{"compound": "Ti3AlC4", "space_group": "Pm-3m", "system": "dilute P dopant", "method": "r2SCAN", "remark": "it replaces C; with a chemical potential of 0.0 eV for the replaced atom", "impurity solution energy relative to its pure element [eV]": -0.12}
{"compound": "RbSnF3", "space_group": "Pmmn", "method": "r2SCAN+rVV10", "enthalpy of formation [eV/atom]": -2.73}
{"compound": "Sr2Pd3AsP2", "space_group": "Immm", "method": "r2SCAN", "enthalpy of formation [eV/atom]": -0.98}
{"compound": "BaFe(CO3)2", "space_group": "P-1", "method": "r2SCAN+U shifted to the HSE06 gap", "direct absorption onset at α = 1 μm⁻¹ [eV]": 4.87, "computed optical absorption onset relative to E_g [eV]": 0.93, "direct absorption onset at α = 10 μm⁻¹ [eV]": 5.61, "coefficient of direct absorption for 589 nm light [per μm]": 0.00, "ideal solar cell efficiency η (thickness L = 0.5 μm, direct absorption) [%]": 0.0}
{"compound": "RuAgCu2", "system": "(11-20) slab, approximately 8 Å thick, with Pt on the outermost Ag sites", "method": "HSE06", "mean density of states in a window of roughly ±0.2 eV centred on E_F [states/eV per atom]": 0.449}
{"compound": "Sr3Br5Cl", "space_group": "P2/m", "method": "r2SCAN+rVV10", "distance between the nearest strontium and chlorine atoms [Å]": 2.86, "distance between the nearest strontium and bromine atoms [Å]": 3.02}
{"compound": "Sr2InGaN", "space_group": "P2_1/m", "method": "r2SCAN+rVV10", "enthalpy of formation [eV/atom]": -0.67}
{"compound": "Rb2Zn(H2P2O7)2·2H2O", "space_group": "P-1", "method": "r2SCAN", "remark": "without LO-TO splitting", "highest Γ-point phonon frequency [cm-1]": 3460}
{"compound": "CoPt2Ni9", "space_group": "P-3m1", "system": "biaxially strained by -0.5% in the (0001) plane", "method": "HSE06", "computed E_gap [eV]": 0.00}
{"compound": "YNi5Ge3", "space_group": "Pnma", "method": "r2SCAN", "remark": "metallic, and in good metals electrons carry most of the heat", "Pugh ratio (K/G)": 2.80, "compressional wave velocity [km s⁻¹]": 5.40, "transverse wave speed c_T [km s⁻¹]": 2.65, "v_m [km s⁻¹]": 2.98, "characteristic Debye temperature Θ [K]": 371, "κ_min [W/(m·K)]": 1.0}
{"compound": "RbCrCl3", "space_group": "P-1", "system": "at T = 300 K", "method": "r2SCAN+U+rVV10", "frequency at which the normalised accumulated lattice thermal conductivity reaches 50% [cm-1]": 33, "frequency at which the normalised accumulated lattice thermal conductivity reaches 90% [cm-1]": 129}
{"compound": "LaWBO6", "space_group": "P2_1", "method": "r2SCAN", "ferroelectric switching barrier (upper bound) [meV/atom]": 141, "upper bound on the polar well depth [meV/atom]": 75.5, "upper bound on the theoretical polarization switching field [MV/cm]": 81.3, "E_nonpolar − E_polar [meV/atom]": 141}
{"compound": "Cd4Zn11Co2SnS18", "space_group": "P3m1", "method": "r2SCAN", "atomic volume [Å³/atom]": 21.0}
{"compound": "Cu2SbBr6", "space_group": "C2/m", "method": "HSE06", "maximum absolute site-projected moment within Cu spheres [μB]": 0.30, "maximum absolute site-projected moment within Br spheres [μB]": 0.10}
{"compound": "RbThTcN4", "space_group": "P2_1/m", "method": "r2SCAN shifted to the HSE06 gap", "refractive index along c* at a wavelength of 589 nm": 2.29, "index of refraction for b-polarized light (589 nm)": 2.39, "real part of the refractive index for E ∥ a at 589 nm": 2.80}
{"compound": "ZrNbCo2 (001) surface", "space_group": "P2_1/m", "system": "outermost layer Zr, subsurface Co", "method": "r2SCAN", "local magnetic moment of the topmost Co atoms [μB]": 1.05}
{"compound": "CuBO2", "space_group": "I-42d", "method": "r2SCAN with HSE06 band edges", "remark": "only lower bounds", "p-type pinning energy E_pin(p) − E_VBM [eV]": -1.71, "n-type doping limit below the CBM [eV]": 2.92}
{"compound": "Fe5Co4Ge", "space_group": "C2/m", "method": "r2SCAN", "principal EFG component V_zz at the Ge site [×10²¹ V/m²]": -2.57, "Ge-site field-gradient asymmetry parameter": 0.52, "Ge NQCC (absolute value) [MHz]": 12.2, "highest-frequency Ge NQR line [MHz]": 1.98}
{"compound": "LaPdAl3", "space_group": "I4mm", "method": "r2SCAN", "width of the photon-energy range with hyperbolic dispersion [eV]": 0.00, "avg. Im ε_inter for λ from 800 to 2500 nm": 37}
{"compound": "BaAgAuZn", "space_group": "R3m", "method": "r2SCAN", "shear modulus [GPa]": 20.0, "Young's modulus (Y) [GPa]": 52.8, "transverse contraction ratio": 0.32, "ρ [g cm⁻³]": 8.16, "bulk modulus [GPa]": 48.4, "elastic anisotropy index Aᵁ": 0.39}
{"compound": "CaIr2In2", "space_group": "I4/mmm", "system": "+2% [001] uniaxial strain", "method": "SevenNet-0 (machine-learned potential)", "atomic volume [Å³/atom]": 22.2}
{"compound": "Rb2PbTe2", "space_group": "Ibam", "method": "r2SCAN", "hole conductivity effective mass (directional harmonic mean) [m0]": 1.639}
{"compound": "Ta5Si3/β-Ga2O3(100) Schottky contact", "method": "r2SCAN with HSE06 band edges", "remark": "this method failed its lab check", "n-type barrier height [eV]": 0.40, "p-type barrier height [eV]": 3.78}
{"compound": "Fe5Al3", "space_group": "Im-3m", "system": "biaxially strained by +2% in the (001) plane, cell otherwise fixed", "method": "PBEsol", "mean density of states in a window of roughly ±0.2 eV centred on E_F [states/eV per atom]": 1.070, "degree of spin polarisation around E_F [%]": -40.83, "largest atomic spin magnetic moment [μB]": 2.198, "MCA energy (positive for easy-axis anisotropy) [meV/atom]": 0.009, "uniaxial magnetocrystalline anisotropy constant K_u (positive for easy axis) [MJ/m³]": 0.128, "atomic orbital magnetic moment (most magnetic element) [μB]": 0.035}
{"compound": "ferroelectric lithium tantalate", "space_group": "R3c", "system": "Li-site Mg (Mg_Li), defect formation energy minimized over growth conditions", "method": "r2SCAN with HSE06 band edges", "remark": "further charges may be stable", "midgap formation energy [eV]": -1.64}
{"compound": "CdZn4Se5", "space_group": "R3m", "system": "interstitial Zn (Zn_i), defect formation energy minimized over growth conditions", "method": "r2SCAN with HSE06 band edges", "remark": "further charges may be stable", "midgap formation energy [eV]": 1.11}
{"compound": "La2PdCuAs2O2", "space_group": "P-4m2", "method": "r2SCAN", "average Bader charge of La [e]": 2.00, "average Bader charge of Pd [e]": -0.30, "average Bader charge of Cu [e]": 0.20, "average Bader charge of As [e]": -0.60, "average Bader charge of O [e]": -1.35}
{"compound": "CsYHgSe3", "space_group": "Cmcm", "method": "r2SCAN50", "computed minimum direct energy gap [eV]": 4.760, "observed": "band gap 2.54 eV (single crystal, (001) face, single-crystal optical absorption)"}
{"compound": "(Nb0.875Bi0.125)2O5", "space_group": "C2/c", "system": "disordered solid solution", "method": "r2SCAN", "alloy mixing energy E_mix [meV/atom]": 2.0, "interaction parameter of mixing Ω_mix [eV per shared site]": 0.064, "ρ [g cm⁻³]": 5.72, "unit-cell volume increase over the Vegard value [%]": 0.0}
{"compound": "Ba4Hf3TiO12", "space_group": "Amm2", "method": "r2SCAN with spin–orbit coupling", "r2SCAN band gap with spin-orbit coupling [eV]": 3.37}
{"compound": "amorphous In59Zn27Ga14 oxide", "method": "r2SCAN+rVV10", "remark": "a learned potential made the glass; this method failed its lab check; its conductivities tend to be low", "vibrational thermal conductivity at 100 K in the Allen–Feldman model [W/(m·K)]": 0.456, "vibrational thermal conductivity at 150 K in the Allen–Feldman model [W/(m·K)]": 0.592, "vibrational thermal conductivity at 200 K in the Allen–Feldman model [W/(m·K)]": 0.684, "vibrational thermal conductivity at 250 K in the Allen–Feldman model [W/(m·K)]": 0.746, "vibrational thermal conductivity at 400 K in the Allen–Feldman model [W/(m·K)]": 0.838, "vibrational thermal conductivity at 500 K in the Allen–Feldman model [W/(m·K)]": 0.864}
{"compound": "tetragonal Ag2BaGeS4(001) covered by cubic Lu2Ti2O7(100)", "method": "r2SCAN+rVV10", "ideal work of separation (W_sep) [J/m^2]": 0.99, "shortest nearest-neighbor distance across the interface [Å]": 2.16, "interfacial dipole energy [eV]": -0.26}